Simulation summary

rhombohedral La2H4S (R-3m) / r²SCAN / computed lowest direct bandgap 2.43 eV
C10H10N8O6S (C2/c) / HSE06 / computed lowest direct bandgap 4.27 eV / computed band gap including spin-orbit coupling 4.27 eV
Na2LiPSe4 (I-4) / HSE06 / computed lowest direct bandgap 2.30 eV / computed band gap including spin-orbit coupling 2.24 eV
wurtzite cadmium sulphide (P63mc) / HSE06 / computed lowest direct bandgap 2.18 eV [lab value: band gap = 2.42 eV (bulk)]
MgSO4 (Pnma) / HSE06 / computed lowest direct bandgap 8.02 eV / computed band gap including spin-orbit coupling 8.01 eV
BaGd2NiO5 (Immm) / r²SCAN+U / computed lowest direct bandgap 2.85 eV
tetragonal mercury beryllium telluride (HgBeTe2) (I-42d) / HSE06 / computed lowest direct bandgap 1.91 eV / computed band gap including spin-orbit coupling 1.60 eV / computed smallest direct gap including spin–orbit coupling (SOC) 1.60 eV
tetragonal silver hexafluoroantimonate(V) (P42/mcm) / r²SCAN / computed lowest direct bandgap 2.43 eV / computed band gap including spin-orbit coupling 2.15 eV
NdLuSc2O6 (P21/m) / r²SCAN (remark: 4f levels left out) / computed lowest direct bandgap 4.91 eV
orthorhombic strontium chromium ruthenium oxide (Sr4CrRuO8) (Cmmm) / HSE06 / computed lowest direct bandgap 1.95 eV
rhombohedral magnesium manganese selenide (MgMnSe2) (R-3m) / HSE06 / computed lowest direct bandgap 2.45 eV
trigonal ZrGaAsO6 (P312) / HSE06 / computed lowest direct bandgap 5.13 eV / computed band gap including spin-orbit coupling 4.92 eV / volumetric mass density 5.86 g/cm3 / ΔE vs. competing phases 61 meV/atom
rhombohedral NbSn2AsP6O24 (R3) / r²SCANh / computed lowest direct bandgap 4.54 eV / computed band gap including spin-orbit coupling 4.47 eV / volumetric mass density 3.67 g/cm3 / ΔE vs. competing phases 15 meV/atom
triclinic C7H9N2NaO6 (P-1) / HSE06 / computed lowest direct bandgap 2.17 eV / computed band gap including spin-orbit coupling 2.17 eV
orthorhombic bismuth monosulfide (Pnma) / HSE06 / computed lowest direct bandgap 0.90 eV / computed band gap including spin-orbit coupling 0.22 eV / computed smallest direct gap including spin–orbit coupling (SOC) 0.36 eV
monoclinic bismuth copper palladium oxide (Bi2CuPdO6) (P21/c) / HSE06 / computed lowest direct bandgap 1.91 eV / computed band gap including spin-orbit coupling 1.78 eV
SmMoO4F (P21/c) / HSE06 (remark: 4f levels left out) / computed lowest direct bandgap 5.44 eV
orthorhombic potassium trifluoroargentate(II) (Pnma) / HSE06 / computed lowest direct bandgap 2.35 eV / volumetric mass density 4.02 g/cm3 / ΔE vs. competing phases -23 meV/atom
triclinic barium magnesium tungsten oxide (Ba7MgW8O32) (P1), no spin / B3LYP / computed lowest direct bandgap 6.34 eV / volumetric mass density 6.00 g/cm3
monoclinic manganese titanium vanadium sulfide (MnTiVS4) (Cm) / HSE06 / computed lowest direct bandgap 0.79 eV
orthorhombic barium strontium lead bromide (BaSrPb2Br8) (Pmmm) / HSE06 / computed lowest direct bandgap 3.53 eV / computed band gap including spin-orbit coupling 3.09 eV / computed smallest direct gap including spin–orbit coupling (SOC) 3.09 eV
CsAg2(SeO3)2 (P-1) / HSE06 / computed lowest direct bandgap 0.79 eV
trigonal ordered Cd0.5Zn0.5Te (P3m1) / GW (G0W0 from r²SCAN) / computed lowest direct bandgap 1.93 eV / quasiparticle weight at the valence band maximum 0.78 / quasiparticle residue at the bottom of the conduction band 0.80 / computed band gap including spin-orbit coupling 1.66 eV / computed smallest direct gap including spin–orbit coupling (SOC) 1.66 eV
tetragonal barium calcium tungstate (I4/m) / HSE06 / computed lowest direct bandgap 4.37 eV / computed band gap including spin-orbit coupling 4.33 eV [lab value: optical gap = 3.6 eV (at room temperature, from the onset of optical absorption)]